Computed values

In3Pt12Hf (P4/mmm, No. 123) by r²SCAN → interband ε2 (0.5 eV) 47, interband ε2 (0.75 eV) 37, interband ε2 (1 eV) 29, interband ε2 (1.25 eV) 24, interband ε2 (1.5 eV) 29, interband ε2 (2 eV) 38
ErNbAl4 (F-43m) by HSE → net magnetic moment 0.50 μB per atom
CaS2C2N2 (C2/c, No. 15), chlorine replacing sulfur (ClS), in equilibrium with the phases into which the crystal would decompose by r2SCAN with HSE06 band edges → formation energy with Fermi level in mid gap 1.82 eV
YPbRbTe3 (P21/m, No. 11) by r2SCAN+rVV10 → nearest neighbours (Pb–Te) 2.94 Å, nearest neighbours (Y–Te) 3.04 Å, nearest neighbours (Rb–Te) 3.59 Å
ZnSn(Sb1−xAsx)2 (x = 0.896) (I-42d, No. 122), disordered solid solution by r2SCAN+rVV10 → volume 25.6 Å³ per atom
ceria (CeO2) (Fm-3m), +1.5% shear strain between [001] and [110] by r²SCAN → lowest optical phonon at the zone centre (negative if imaginary) 264.1 cm⁻¹, mean electronic relative permittivity 6.931, long-wavelength refractive index (mean over directions) 2.633 [measured: unstrained CeO2 (Fm-3m): electronic permittivity 5.31 (single crystal, transmissivity and reflectivity), refractive index 2.42 (at 589 nm)]
InBiBa2S5 (Cmc21, No. 36), cobalt replacing indium (CoIn) by HSE → transition level above valence band (0/-1) 0.28 eV, transition level below conduction band (0/-1) 2.00 eV
ZnAl3 (P-6m2) by LDA → volume 15.5 Å³ per atom
CaCrTiP3O12 (R3c, No. 161) by r2SCAN+U → elastic constant (C11) 230 GPa, elastic constant (C12) 98.6 GPa, elastic constant (C13) 96.7 GPa, elastic constant (C33) 218 GPa, elastic constant (C44) 69.7 GPa, elastic constant (C14) -6.8 GPa
Zr9S2 (I41/amd, No. 141), (110) surface plane, top layer 2 Zr, then 2 Zr by r²SCAN → surface energy 1.69 J/m²
Rb2BeO2 (C2/m) by r²SCAN → distance to the next valence band 0.06 eV
rhombohedral CsGeBr3 (R3m), on the r2SCAN+rVV10 structure by r2SCAN0 → calculated band gap 2.30 eV
Ba3NTe (Cmcm) by GGA-PBEsol → net magnetic moment 0.00 μB per atom
Sr4SbPO (I4mm, No. 107), negative charge carriers (e⁻) by r2SCAN + spin-orbit coupling → Seebeck coefficient at 600 K (doping 1e+18 per cm³) -450 μV/K, Seebeck coefficient at 600 K (doping 1e+19 per cm³) -257 μV/K, Seebeck coefficient at 600 K (doping 1e+20 per cm³) -100 μV/K
Tutton salt Cs2Mn(SO4)2·6H2O by r2SCAN+U → highest phonon frequency 3517 cm-1, highest longitudinal phonon frequency at gamma 3517 cm-1, mean phonon frequency 910 cm-1, Debye temperature of the mean phonon frequency 1746 K, widest phonon gap 1655 cm-1, zero point energy 169.2 meV/atom
Cu2(PO4)(OH) (P21/c) by r²SCAN → isochoric specific heat at 298 K 0.606 J/(g K)
Pt6Mn5Ru (C2/m) by GGA-PBEsol (remark: not the ground state) → lowest optical phonon at the zone centre (negative if imaginary) 62.76 cm⁻¹
perovskite Ni3MgC by r²SCAN → wavelength (dip in reflectance) 440 nm, reflectance (dip in reflectance) 35 %
Ti3Hf2Si4 (P21/c, No. 14) by r²SCAN → reflectance (450 nm) 45 %, reflectance (550 nm) 49 %, reflectance (633 nm) 48 %, reflectance (650 nm) 48 %
Ga2RuMg3 (Immm, No. 71) by r²SCAN → plasma frequency 4.81 eV, rms Fermi velocity 6.65 ×10⁵ m/s, resistivity times mean free path 15.4 ×10⁻¹⁶ Ω m², lowest plasma frequency 3.75 eV, highest plasma frequency 6.02 eV, resistivity times mean free path along best axis 10.5 ×10⁻¹⁶ Ω m²
RhTiBaP2 (I-4m2, No. 119) by r²SCAN → formation energy -1.23 eV per atom
In2Ag3Mg4 (C2/m, No. 12) by r²SCAN → nearest neighbours (Ag–Ag) 2.84 Å, nearest neighbours (Mg–Ag) 2.93 Å, nearest neighbours (Ag–In) 2.97 Å
AlNiPdHf (P-6m2, No. 187) by r²SCAN → density 9.924 g/cm³, mean distance to the nearest neighbour 2.558 Å, lattice constant a 4.152 Å, lattice constant c 8.308 Å, shortest distance from Pd to another atom 2.542 Å
W5Ta2 (R-3m, No. 166) by OFR2 → density of states within about 0.2 eV of the Fermi level 0.374 states/eV per atom